Simulation summary

rev-vdW-DF2 run on W3Se3S2Te in Cm finished: atomic volume = 20.5 A^3/atom
r2SCAN meta-GGA run on Mn5B3 in I4/mcm finished: incompressibility = 192 GPa
HSE06 hybrid DFT run on Na3Mg6Al(PO4)6 in R-3c finished: calculated Eg = 6.93 eV
r2SCAN meta-GGA run on Sn2ZnCuCa in I-4m2 finished: imaginary part of the dielectric constant due to interband transitions at 0.5 eV = 9.2, imaginary part of the dielectric constant due to interband transitions at 0.75 eV = 12, imaginary part of the dielectric constant due to interband transitions at 1 eV = 13, imaginary part of the dielectric constant due to interband transitions at 1.25 eV = 23, imaginary part of the dielectric constant due to interband transitions at 1.5 eV = 25, imaginary part of the dielectric constant due to interband transitions at 2 eV = 17
r²SCANh run on Sn15ZrZn8O40 in Cm finished: net magnetic moment μ = 0.00 μB/atom
r²SCAN+rVV10 run on C6H6CoNO3P in P-1 finished: hydrostatic pressure coefficient of the energy gap = -68.0 meV/GPa, calculated dE_g/d ln V = 1.20 eV, calculated derivative of the smallest direct gap with respect to ln V = 1.10 eV, slope of ln(magnetic moment) vs. ln(volume) = 0.07, modulus of hydrostatic compression = 17.6 GPa
r2SCAN meta-GGA run on AlRh3Gd2 in R-3m, at 2.5 GPa finished: net magnetic moment μ = 2.38 μB/atom
r²SCAN+rVV10 run on C9H9BrO3 in P21 finished: carbon 2p occupation number per atom = 2.7, carbon 2p band centre (filled states only, valence band top at zero) = -5.08 eV, hydrogen 1s occupation number per atom = 0.6, hydrogen 1s band centre (filled states only, valence band top at zero) = -5.65 eV, oxygen 2p occupation number per atom = 4.4, oxygen 2p band centre (filled states only, valence band top at zero) = -4.87 eV
r2SCAN meta-GGA run on BaAl2Si2O8 in P21/c finished: αe = 3.01, conduction-band polaron binding energy = 161 meV, electron polaron mass = 0.90 m0, αh = 19.3, average ħω_LO = 51 meV
r2SCAN meta-GGA run on Ni3PtO6 in R3, Pd_Ni center (site 3 of 3), 1 in 12 finished: lattice parameter along the a axis = 5.012 angstrom, c-axis length = 13.58 angstrom, mean dopant-site bond length (CN = 6) = 2.032 angstrom, relative change in volume per atom = 1.501 %
r²SCAN+rVV10 with HSE06 band edges run on aluminum nitride (0001)A (P63mc)/gallium(II) sulfide (0001) (P63/mmc) finished: hole barrier from AlN into GaS = -2.48 eV, electron barrier from GaS into AlN = 0.889 eV
r²SCAN+rVV10 with HSE06 band edges run on I41/a CaMoO4(001) on Fm-3m PrN(100) (remark: 4f levels left out) finished: hole barrier from CaMoO4 into PrN = -4.40 eV, electron barrier from PrN into CaMoO4 = -0.00279 eV
r2SCAN meta-GGA run on ilmenite AgSbO3 in R-3 finished: atomic volume = 13.8 A^3/atom; vs measured: AgSbO3 (Fd-3m): volume 13.44 Å³/atom (298 K, diffraction)
r2SCAN meta-GGA run on Ba6Te5 in C2/m finished: T_MFA = 12 K, Weiss temperature = 12 K, spin-wave bandwidth = 61 meV
r2SCAN meta-GGA run on sulvanite Cu3NbS4 in P-43m finished: net magnetic moment μ = 0.00 μB/atom
BEEF-vdW run on Zn4Se3Te in R3m finished: min. optical phonon freq. at Γ (imag. as negative) = 36.61 1/cm
HSE06 hybrid DFT run on NiPdAl in P4/nbm, 2 + 2 superlattice finished: atomic volume = 13.5 A^3/atom
r²SCAN with HSE06 band edges run on lutetium niobate (LuNbO4) in P2/c, O_i center, in the growth that favours it most finished: formation energy at the VBM for charge state +2 = 1.12 eV, formation energy at the VBM for charge state +1 = 1.72 eV, formation energy at the VBM for charge state 0 = 2.65 eV, formation energy at the VBM for charge state -1 = 5.36 eV, formation energy at the VBM for charge state -2 = 7.71 eV
r²SCAN+rVV10 run on Ca3SnCl8 in R-3m finished: electric field gradient Vzz at Ca = 1.64 ×10²¹ V/m², (Vxx − Vyy)/Vzz at the Ca site = 0.13, modulus of the calcium nuclear quadrupole coupling e²Qq/h = 1.62 MHz, highest zero-field quadrupole resonance frequency of the Ca nuclei = 0.347 MHz, electric field gradient Vzz at Sn = 4.57 ×10²¹ V/m², (Vxx − Vyy)/Vzz at the Sn site = 0.00
r²SCAN+rVV10 run on Zn2BiLi3O6 in C2/m, v_O^{0} center, O-rich finished: energy of formation = 2.23 eV
r2SCAN meta-GGA run on Sr2Fr3F7 in I4/mmm finished: n-type DOS effective mass = 0.44 m0, electron effective density of states (Nc) at 300 K = 7.2e+18 cm⁻³, CB1–CB2 separation = 1.11 eV, hole eff. mass = 7.8 m0, density-of-states mass md* for holes = 18 m0, effective DOS Nv (T = 300 K) = 1.8e+21 cm⁻³
DFT (PBEsol) run on Ga6P2As3Sb in P-4m2 finished: min. optical phonon freq. at Γ (imag. as negative) = 45.73 1/cm
r²SCAN+rVV10 shifted to the HSE06 gap run on Ra2OCl2 in Ibam finished: a-axis refractive index at 589 nm = 1.78, real part of the refractive index for E ∥ b at 589 nm = 1.80, refractive index along the c axis at 589 nm = 1.79
r²SCAN+rVV10 run on TmCsS2 in P63/mmc (remark: 4f levels left out) finished: E_above_hull = 0.0 meV per atom, D_calc = 5.51 g/cc
r²SCAN+rVV10 with HSE06 band edges run on CdZn3Se4 in P-4m2, Cd on Zn's site, site 2f at 0.5 0.5 0.26, in the growth that favours it most finished: formation energy with the Fermi level at midgap = 0.08 eV
r²SCAN with spin–orbit coupling run on Bi4Ba7O in C2/m (remark: The undoped crystal's own electrons and holes change the coefficient by 10 μV/K or more up to 10¹⁸ per cm³ at 600 K and up to 10¹⁹ at 900 K, and the second set's often at heavier doping and lower temperature too. Those values, of which some even have their sign reversed, hang on the gap, and on giving electrons and holes the same relaxation time. r2SCAN usually makes a gap too narrow. HSE06 gives these bands a gap of 1.09 eV) finished: intrinsic Seebeck coefficient along the direction of highest electrical conductivity at 600 K = -772 μV/K, intrinsic Seebeck coefficient along the direction of highest electrical conductivity at 900 K = -550 μV/K, S (undoped, second-best conducting axis, 600 K) = -128 μV/K, S (undoped, second-best conducting axis, 900 K) = -199 μV/K, intrinsic thermopower along the third most conductive direction at 600 K = -396 μV/K, intrinsic thermopower along the third most conductive direction at 900 K = -338 μV/K
r2SCAN meta-GGA run on Al4HfC4 in P-3m1, at 600 K finished: cubic anharmonicity of the forces at classical thermal amplitudes as a percentage of the harmonic term = 18, percentage contribution of four-phonon processes to the scattering of heat-carrying phonons = 8, percentage of lattice thermal conductivity from wave-like tunnelling = 7
r2SCAN meta-GGA run on Pd7Ca3B2 in R-3m finished: atomic volume = 16.6 A^3/atom
r2SCAN meta-GGA run on TiCrC2 in P63/mmc, (0001) surface, ending in half a plane of Ti over C finished: E_surf = 4.05 J m-2
HSE06 hybrid DFT run on UHgCa2S6 in R3 finished: calculated direct gap Eg^dir = 2.44 eV, calculated band gap with SOC = 2.14 eV, calculated lowest direct bandgap including spin-orbit interaction = 2.17 eV
r2SCAN meta-GGA run on NdNaS2(10-11) slab in R-3m, outermost layer a half layer of Na, subsurface S finished: E_surf = 0.73 J m-2
r²SCAN shifted to the HSE06 gap run on BeCdSe2 in Cm finished: calculated optical absorption onset relative to Eg = 0.17 eV, direct-transition absorption onset at α = 10 × 10⁴ cm⁻¹ = 3.58 eV, α at 589 nm (direct transitions only) = 0.00 per μm, theoretical maximum power conversion efficiency of a 0.5 μm thick solar cell from direct absorption = 10.0 %